DFT results

At the MS-B86bl level, NiCo2Al3 (P4/mmm) shows a volume per atom of 11.6 A^3/atom.

According to r2SCAN+rVV10 with HSE06 band edges, SiS2(010) [Ibam]/Au2O3(010) [Fdd2] has a valence band step from Au2O3 to SiS2 of -0.39 eV and a conduction band step from Au2O3 to SiS2 of 0.98 eV.

At the r2SCAN with HSE06 band edges level, an Al self-interstitial in aluminium tantalate (No. 109) (remark: further charges may be stable) shows a luminescence band width at 300 K for capture of a hole by the defect with charge +2 of 0.68 eV.

At the r²SCAN level, Zn2Ge2As3P (No. 5) shows a highest thickness-shear piezoelectric coupling K² of 0.2 %, a maximum e31,f of 0.16 C m⁻² and a maximum thin-film energy harvesting figure of merit of 0.2 GPa.

According to PBEsol, Ir2CoAl3 (No. 123) (remark: without LO-TO splitting) has an ω_max(Γ) of 433 cm-1.

At the r2SCAN+rVV10 level, TaPtSe5 (Cmcm) shows a real part of the dielectric constant at a wavelength of 633 nm of 6.1 and an imaginary dielectric function ε2(633 nm) of 12.

According to r²SCAN, Ce3PdPt2TlPb2 (No. 38) has a volume per atom of 24.1 A^3/atom.

At the r²SCAN level, a (10-11)-oriented surface of Hf5Si3N (No. 193) shows a surface energy per unit area of 2.17 J m-2.

At the PBEsol level, BaY (P-6m2) shows a ρ_calc of 4.810 g/cc, an average distance from each atom to its closest neighbor of 3.784 Å, a lattice parameter a of 3.784 Å, a cell parameter along the c axis of 6.299 Å and a mean bond length between the Y site and its 12 nearest neighbours of 3.808 Å.

At the r2SCAN+rVV10 level, Hf(10-10) [P63/mmc]/Ca4As2O(001) [I4/mmm] shows a shortest nearest-neighbour distance across the interface of 3.06 Å and an interface dipole (ID) of 1.85 eV.

According to r2SCAN+rVV10, LiBeSbO4 (No. 62) has a volume per atom of 9.4 A^3/atom.

According to r2SCAN+rVV10, a (111)-oriented surface of BaCuAs2 (No. 63) has a surface energy per unit area of 0.72 J m-2.

According to r2SCAN+rVV10, NdOCl(001) [P4/nmm]/MgO(100) [Fm-3m] has an interfacial work of separation of 0.33 J m-2, a shortest nearest-neighbour distance across the interface of 2.88 Å and an interface dipole (ID) of -0.21 eV.

At the r2SCAN+U level, Ag6NpCl12 (R-3) shows an occupation n_4d per Ag atom of 9.8, an Ag 4d-band center vs. EF (occupied states) of -2.62 eV, an occupation n_6d per Np atom of 2.1, an occupation n_5f per Np atom of 3.8, a Np 5f-band center vs. EF (occupied states) of -1.88 eV and an occupation n_3p per Cl atom of 5.4.

At the r²SCAN level, Tl3H2F (No. 71) (at p = 1.5 GPa) (remark: doubtful: this method may have relaxed the cell to another structure than the given one) shows a minimum optical phonon frequency ω_min at the Γ point (imaginary modes negative) of -995.8 cm-1.

At the r²SCAN level, Mg8Fe2O11 (No. 164) shows a ρ_calc of 3.80 g/cc, a formation energy with respect to competing phases of 49 meV atom⁻¹ and an atomisation energy per atom of 5.21 eV per atom.

At the r2SCAN+rVV10 shifted to the HSE06 gap level, UOSeI (No. 160) shows a no(589 nm) of 3.31 and a nc(589 nm) of 3.60.

At the r²SCAN level, K4U5O15(TeO3)2 (P-1) shows a conduction-band effective mass at 3° to the b direction of 24 m0.

According to r²SCAN, Sr2NiIr3As4 (No. 115) has a density of electronic states at εF of 0.53 per eV per atom.

At the r²SCAN level, FeRh4CuIn2 (No. 123) shows an occupation n_3d per Fe atom of 6.3, a Fe 3d-band center vs. EF (occupied states) of -3.87 eV, an occupation n_4d per Rh atom of 8.5, a Rh 4d-band center vs. EF (occupied states) of -2.25 eV, an occupation n_3d per Cu atom of 9.7 and a Cu 3d-band center vs. EF (occupied states) of -2.19 eV.

At the r²SCAN level, Ba5Sr2Au4 (No. 12) shows a net spin moment μS from a spin-orbit calculation of 0.39 μB per formula unit.

At the r²SCAN level, CoNiZn4 (Cmmm) shows a Co 3d projected DOS at the Fermi level (states/eV per Co atom) of 0.94, a Ni 3d projected DOS at the Fermi level (states/eV per Ni atom) of 0.46 and a Zn 3d projected DOS at the Fermi level (states/eV per Zn atom) of 0.012.

At the r²SCAN level, In3Al3PAs5 (No. 156) shows a conduction-band effective mass of 0.10 m0.

According to HSE06, a Sb-on-Sn substitution next to the Sn vacancy in cassiterite (stannic oxide) (remark: the host may rearrange around Sb_Sn–v_Sn(0); Sb_Sn–v_Sn can rearrange into a lower defect) has a (0/2−) thermodynamic transition level above the valence band edge of 1.95 eV and a (0/2−) thermodynamic transition level below the conduction band edge of 0.89 eV.

At the r2SCAN+rVV10 level, LuMg(100) [Pm-3m]/LaBO3(100) [Pnma], fit 2 shows a shortest nearest-neighbour distance across the interface of 2.12 Å and an interface dipole (ID) of 1.18 eV.

At the r²SCAN level, HfRhIrZn (No. 216) shows an occupation n_3d per Zn atom of 10 and a Zn 3d-band center vs. EF (occupied states) of -7.41 eV.

At the r2SCAN+rVV10 level, Te2O3F2 (No. 2) shows a hole DOS effective mass of 3.1 m0, an effective density of states at the valence band edge at 300 K of 1.4e+20 cm⁻³ and a VB1–VB2 splitting of 0.16 eV.

According to rVV10, C4H12F4O2S2Sn2 (P-1) (at 4.5 GPa) has a volume per atom of 9.6 A^3/atom. When C4H12F4O2S2Sn2 (P-1) at ambient pressure is measured, the volume is 11.90 Å³/atom (100 K, diffraction).

At the r2SCAN+rVV10 with the gap of HSE06, with independent particles level, Bi2TiO5 (No. 36) shows a thin-film extinction coefficient (k) at λ = 633 nm of 0.00 and a refractive index n of the film at 633 nm of 2.30.

At the r2SCAN with HSE06 band edges level, a F-on-O substitution in Cd2BeO3 (No. 36) (site multiplicity 8, Wyckoff letter b, coordinates 0.14, 0.19, 0.55) (remark: further charges may be stable) shows a (+/0) thermodynamic transition level above the valence band edge of 2.12 eV and a (+/0) thermodynamic transition level below the conduction band edge of 0.03 eV.

At the r2SCAN+U+rVV10 level, potassium hexachlorotungstate(V) (No. 15) shows a calculated band gap of 1.40 eV.

At the r²SCAN level, MgBeSi2P4 (No. 82) shows a stiffness coefficient c16 of -0.2 GPa.